Calculated properties

IS2Tl5 (#140) / r2SCAN / energy of formation: -0.49 eV per atom
Li2PtSi3 (#194) / r2SCAN / density: 5.64 g/cm³ / energy above competing phases: -57 meV/atom / cohesive energy: 4.33 eV/atom / states at Fermi level: 0.03 per eV per atom
CaSi2 (#141) / PET-OMAD-S (machine-learned potential) (remark: without LO-TO splitting) / top optical phonon: 478 cm⁻¹ [experiment: CaSi2 (layered Zintl phase, R-3m): highest zone-centre phonon = 415 cm⁻¹ (powder, Raman spectroscopy)]
I2Mg2Po (#166) / HSE06+D3 / theoretical band gap: 1.73 eV
C2SiW (#115) / PBEsol (remark: without LO-TO splitting) / top optical phonon: 716 cm⁻¹
gamma-Mg2O4Si, -0.8% biaxial strain in the (001) plane / PBEsol / lowest optical phonon at the zone centre (negative if imaginary): 201.3 cm⁻¹ / mean lattice thermal conductivity at 300 K: 34.49 W/(m K) / lattice thermal conductivity across the c axis at 300 K: 35.33 W/(m K) / lattice thermal conductivity along the c axis at 300 K: 32.83 W/(m K) / mean lattice thermal conductivity at 300 K with a single isotope of each element: 35.58 W/(m K) [experiment: unstrained Mg2O4Si (forsterite, Pnma): thermal conductivity = 3.35 W/(m K) (298 K, substrate ceramic), thermal conductivity = 5.06 W/(m K), thermal conductivity = 4.8 W/(m K) (298 K, average of literature measurements, mostly 20-35 C)]
BaCdFSb (#129) / r2SCAN+rVV10 / density: 6.36 g/cm³ / energy above competing phases: -37 meV/atom / cohesive energy: 3.86 eV/atom
CuGe4P3 (#38) / PBE / net moment: 0.00 μB per atom
Mg3WO6 (R3) / r2SCAN / density: 5.58 g/cm³ / energy above competing phases: 20 meV/atom / cohesive energy: 5.78 eV/atom
NaScSe2 (#166) / derived from perturbation theory for the dielectric response (r2SCAN) / largest principal refractive index: 2.66 / largest principal Born charge of Sc: 4.40 e
F15PrZr3 (#160) / r2SCAN / density: 4.26 g/cm³ / energy above competing phases: 16 meV/atom
TaNBr, sheet / PBE / theoretical band gap: 0.00 eV
C2SiTi (#115), -2% biaxial strain in the (110) plane / GW (G0W0@PBE) / theoretical band gap: 0.77 eV
ScO(OH)·H2O (#4) / r2SCAN+D4 / volume: 9.7 Å³ per atom
inverse perovskite Ca3OPb / r2SCAN / density: 5.04 g/cm³ / energy above competing phases: -47 meV/atom / cohesive energy: 4.15 eV/atom
KMoO3 (#221) / r2SCAN+U / density: 4.98 g/cm³ / energy above competing phases: 62 meV/atom / states at Fermi level: 0.18 per eV per atom